GdH3 (P-3c1) | measured | magnetic order antiferromagnetic